Computed values

YGaF6 in Fm-3m, valence-band holes
functional: r2SCAN + SOC
thermopower at 600 K for a doping level of 1e+18 cm⁻³: 880 uV/K
thermopower at 600 K for a doping level of 1e+19 cm⁻³: 682 uV/K
thermopower at 600 K for a doping level of 1e+20 cm⁻³: 484 uV/K
thermopower at 600 K for a doping level of 1e+21 cm⁻³: 285 uV/K

V7Ge in Pm-3
functional: DFT (r2SCAN)
high-energy cut-off of the phonon spectrum: 40 meV

LiI (lithium iodide) in P-3m1
functional: rVV10
calculated minimum direct band gap: 3.746 eV
expt.: LiI (Fm-3m): band gap = 6.4 eV

chalcopyrite copper aluminum disulfide in I-42d
functional: r2SCAN+rVV10
calculated density: 3.53 g/cc
energy relative to competing phases: -53 meV/atom
cohesive energy per atom: 4.48 eV per atom
expt.: density = 3.47 g/cm³ (chalcopyrite)

Hf3NiPd3As4 in Pm, at T = 300 K
functional: DFT (r2SCAN)
heat-carrier mean free path (median): 39 nm
median group speed of heat-conducting phonon modes: 2.2 km s⁻¹
median lifetime of the phonons responsible for heat conduction: 16 ps

Ba3SrSi8O8N8 in P1
functional: DFT (r2SCAN)
remark: signs depend on the cell's orientation
Pockels tensor component r53: -0.73 pm/V
Pockels tensor component r31: -0.63 pm/V
Pockels tensor component r61: -0.44 pm/V
Pockels tensor component r21: -0.40 pm/V
Pockels tensor component r51: -0.24 pm/V
Pockels tensor component r62: -0.23 pm/V

Ta3Mo4 in R-3m
functional: DFT (r2SCAN)
remark: metallic, and in good metals electrons carry most of the heat
κ_e (Wiedemann–Franz, 300 K): 140 W/mK
bulk-to-shear modulus ratio: 2.32
longitudinal wave velocity: 5.39 km s⁻¹
speed of sound (transverse waves): 2.82 km s⁻¹
average sound speed v_avg: 3.16 km s⁻¹
Debye characteristic temperature: 369 K
κ_L,min: 0.95 W/mK

LiCu8Al27As18Se18 in P-4m2
functional: r2SCANh
magnetic moment per atom: 0.0 μB per atom